Computed values

rhombohedral TlYS2 in R-3m, no. 166 | WC | lowest q = 0 optical phonon frequency ν_opt (minus sign if imaginary) 57.78 cm^-1
tetragonal TiMo2 in I4/mmm, no. 139, using the WMo2 cell parameters | PET-MAD-S 1.6 (machine-learned potential) | lowest q = 0 optical phonon frequency ν_opt (minus sign if imaginary) 204.9 cm^-1
antifluorite Mg2Sn in Fm-3m, no. 225, P = 2 GPa | DFT (PBEsol) | lowest q = 0 optical phonon frequency ν_opt (minus sign if imaginary) 205.2 cm^-1
AlB2-type NbB2 in P6/mmm, +2% biaxial strain in the (11-20) plane, other dimensions held | CHGNet 0.3.0 (machine-learned potential) | lowest q = 0 optical phonon frequency ν_opt (minus sign if imaginary) -217.9 cm^-1
tetragonal La2FeAlO6 in I4/m, no. 87 | PET-OMat-S (machine-learned potential) | lowest q = 0 optical phonon frequency ν_opt (minus sign if imaginary) -71.71 cm^-1
cubic Y3PbC in Pm-3m, no. 221 | DFT-LDA | lowest q = 0 optical phonon frequency ν_opt (minus sign if imaginary) 91.77 cm^-1
trigonal InAlP2 in P3m1, no. 156 | GFN1-xTB (tight binding) | lowest q = 0 optical phonon frequency ν_opt (minus sign if imaginary) 53.99 cm^-1
trigonal GaB2N2P in P3m1, no. 156 | PET-OMat-S (machine-learned potential) | lowest q = 0 optical phonon frequency ν_opt (minus sign if imaginary) 108.6 cm^-1
trigonal TaMoC2 in P-3m1, no. 164 | DFT-LDA | lowest q = 0 optical phonon frequency ν_opt (minus sign if imaginary) 142.6 cm^-1
ZnGeN2 in R-3m, -2.4% biaxial strain in the (0001) plane | DFT (PBEsol) | lowest q = 0 optical phonon frequency ν_opt (minus sign if imaginary) 102.4 cm^-1 | average κL at 300 K 9.533 W/m-K | lattice contribution to the thermal conductivity normal to the c axis at 300 K 11.69 W/m-K | lattice thermal conductivity in the c direction at 300 K 5.228 W/m-K | direction-averaged lattice contribution to the thermal conductivity at 300 K with every element isotopically pure 9.798 W/m-K
trigonal PbAs2O6 in P-31m, no. 162 | DFT (PBEsol) | lowest q = 0 optical phonon frequency ν_opt (minus sign if imaginary) 84.76 cm^-1
cubic Pd2Si in Fm-3m, no. 225, (001) plane strained biaxially by +1.5% | BLYP | lowest q = 0 optical phonon frequency ν_opt (minus sign if imaginary) 138.5 cm^-1
cubic HfTiSi in F-43m, no. 216 | PET-OMat-S (machine-learned potential) | lowest q = 0 optical phonon frequency ν_opt (minus sign if imaginary) 136.4 cm^-1
hexagonal WC, P = 7.5 GPa | PET-OMat-S (machine-learned potential) | lowest q = 0 optical phonon frequency ν_opt (minus sign if imaginary) 591.2 cm^-1
cubic NbWMo2 in Fm-3m, no. 225 | DFT (PBEsol) | lowest q = 0 optical phonon frequency ν_opt (minus sign if imaginary) 188.3 cm^-1
Föppl-structure LiO, (0001) plane strained biaxially by -0.75% | DFT (PBEsol) | lowest q = 0 optical phonon frequency ν_opt (minus sign if imaginary) 135.1 cm^-1 | average high-frequency dielectric constant 3.217 | directionally averaged long-wavelength refractive index 1.794 | linear birefringence (e-ray index minus o-ray index) 0.341
cubic TiWCuAl in F-43m, no. 216 | DFT (PBEsol) | lowest q = 0 optical phonon frequency ν_opt (minus sign if imaginary) 160.2 cm^-1 | electron-phonon coupling constant λ 0.308 | electron mean free path λ (300 K) 3.215 nm
Cu2S in P43212, +0.5% uniaxial strain along [110] | DFT (PBEsol) | lowest q = 0 optical phonon frequency ν_opt (minus sign if imaginary) 53.41 cm^-1
fluorite-type TiH2, P = 2 GPa | PET-OMAD-S (machine-learned potential) | lowest q = 0 optical phonon frequency ν_opt (minus sign if imaginary) 1204 cm^-1
hexagonal Sc2Al in P63/mmc, no. 194 | PET-OMAD-S (machine-learned potential) | lowest q = 0 optical phonon frequency ν_opt (minus sign if imaginary) 82.02 cm^-1
cubic AuZnAs in F-43m, no. 216 | PET-OMat-S (machine-learned potential) | lowest q = 0 optical phonon frequency ν_opt (minus sign if imaginary) 22.99 cm^-1
hcp Re, (0001) plane strained biaxially by +2.4% | DFT (PBE) | lowest q = 0 optical phonon frequency ν_opt (minus sign if imaginary) 101.8 cm^-1
layered LiCoO2 in R-3m, no. 166, (0001) plane strained biaxially by -1.5% | RPBE | lowest q = 0 optical phonon frequency ν_opt (minus sign if imaginary) 256.5 cm^-1
beta-Sn in I41/amd, at 2 GPa | DFT-LDA | lowest q = 0 optical phonon frequency ν_opt (minus sign if imaginary) 47.83 cm^-1
Li3Sb in Fm-3m | DFT (PBEsol) | lowest q = 0 optical phonon frequency ν_opt (minus sign if imaginary) 179.3 cm^-1
MgCuO2 in R3m | MACE-MPA-0 (machine-learned potential) | lowest q = 0 optical phonon frequency ν_opt (minus sign if imaginary) 105.3 cm^-1
RuNiGe2 in P4/mmm | PET-OMat-S (machine-learned potential) | lowest q = 0 optical phonon frequency ν_opt (minus sign if imaginary) 99.64 cm^-1
cubic AlAs, [001] axis strained uniaxially by +1.5% | DFT (PBEsol) | lowest q = 0 optical phonon frequency ν_opt (minus sign if imaginary) 351.4 cm^-1
2H-AgGaO2 in P63/mmc, no. 194 | DFT (PBEsol) | lowest q = 0 optical phonon frequency ν_opt (minus sign if imaginary) 36.46 cm^-1 | average κL at 300 K 21.95 W/m-K | lattice contribution to the thermal conductivity normal to the c axis at 300 K 19.75 W/m-K | lattice thermal conductivity in the c direction at 300 K 26.35 W/m-K | direction-averaged lattice contribution to the thermal conductivity at 300 K with every element isotopically pure 22.25 W/m-K
Lu in P63/mmc | DFT (r2SCAN) | lowest q = 0 optical phonon frequency ν_opt (minus sign if imaginary) 67.38 cm^-1 | ρph(300 K) in the ab plane 73.38 μΩ-cm | phonon-induced electrical resistivity in the c direction at 300 K 31.99 μΩ-cm | electron-phonon coupling constant λ 0.657 | electron mean free path λ (300 K) 2.289 nm [experiment: resistivity 76.6 μΩ cm (in the basal plane, 295 K, handbook value), resistivity 34.7 μΩ cm (along c, 295 K, handbook value), electron–phonon coupling constant 0.31]
NbMoCN in P3m1 | PET-OMat-S (machine-learned potential) | lowest q = 0 optical phonon frequency ν_opt (minus sign if imaginary) 144.0 cm^-1
trigonal TiTaN2 in P-3m1, no. 164 | DFT (PBEsol) | lowest q = 0 optical phonon frequency ν_opt (minus sign if imaginary) 194.4 cm^-1 | ρph(300 K) in the ab plane 19.09 μΩ-cm | phonon-induced electrical resistivity in the c direction at 300 K 40.91 μΩ-cm | electron-phonon coupling constant λ 0.504 | electron mean free path λ (300 K) 4.287 nm